First-principles data

In3Ga12Sn (P4/mmm); DFT (r2SCAN); imaginary part of the interband dielectric function at 3 eV: 6.5; imaginary part of the interband dielectric function at 5 eV: 1.4
La4P2Br3 (P-3m1); PBEsol with the coupling to phonons; Sommerfeld constant γ: 16.20 mJ/(mol K²)
Tb (Im-3m); DFT (r2SCAN); absorption cross section per unit volume of a small sphere in water from 400 to 700 nm: 19 μm²/μm³; absorption cross section per unit volume of a small sphere in water from 700 to 1350 nm: 9.8 μm²/μm³
V2Pd9Ag (P4/mmm); DFT (r2SCAN); maximum local spin magnetic moment μ_spin within a sphere: 1.59 Bohr magnetons
LuYV2O8 (I-4m2); DFT (r2SCAN); mean Bader charge on lutetium atoms: 2.30 e; mean Bader charge on yttrium atoms: 2.31 e; mean Bader charge on vanadium atoms: 2.27 e; mean Bader charge on oxygen atoms: -1.14 e
Pu5Si3 (I4/mcm); DFT (r2SCAN); total DOS at the Fermi energy calculated with SOC: 1.65 per eV per atom
Mn2Fe3Co5 (P4/mmm); PBEsol+DMFT; largest long-lived d-shell local moment in the paramagnetic state: 1.503 Bohr magnetons; largest instantaneous d-shell moment m_inst: 2.241 Bohr magnetons; quasiparticle mass renormalisation: 2.382
Rb3Pm2ErS6 (C2/m); hybrid DFT (HSE06) (remark: 4f levels left out); computed smallest valence-to-conduction band separation at the same k-point: 3.50 eV
MgRh4Sn3 (I4/mmm); DFT (r2SCAN); DOS at the Fermi level: 0.44 per eV per atom
MgPbF6 (R-3), (11-20) surface, 8.0 Å film; r²SCAN+SOC (remark: doubtful: it includes the strain energy of another functional's geometry); surface energy per unit area: 0.73 J/m²
CrTaO4 (P21/c); r²SCAN+U; 11 component of the elastic stiffness tensor in Voigt notation: 348 GPa; 12 component of the elastic stiffness tensor in Voigt notation: 192 GPa; 13 component of the elastic stiffness tensor in Voigt notation: 146 GPa; 22 component of the elastic stiffness tensor in Voigt notation: 307 GPa; 23 component of the elastic stiffness tensor in Voigt notation: 174 GPa; 33 component of the elastic stiffness tensor in Voigt notation: 410 GPa
AlB2-type TiB2; r²SCAN, Reuss's bound at 300 K; bulk modulus B: 248 GPa [lab value: bulk modulus = 244 GPa]
BN, Al migration by the interstitial mechanism, zinc-blende, charge +1; hybrid DFT (HSE06) (remark: At the highest saddle the closed shell isn't the lowest electronic state; this method missed its lab check); three-dimensional diffusion barrier: 4.18 eV
NaCl-type YbP; OFR2; bulk modulus B: 79 GPa [lab value: bulk modulus = 104 GPa (295 K, synchrotron powder X-ray diffraction under pressure)]
wolframite InNbO4, -1.6% [100] uniaxial strain; DFT (PBEsol); computed energy band gap: 3.25 eV
SrPd2Bi2 (P21/m), (001)-oriented surface, outermost layer Sr, subsurface Bi and, on the other side, outermost layer Pd, subsurface Bi; r²SCAN+rVV10; averaged surface energy E_surf: 0.95 J/m²; tensile surface stress averaged over both faces and all in-plane directions: 0.0 N/m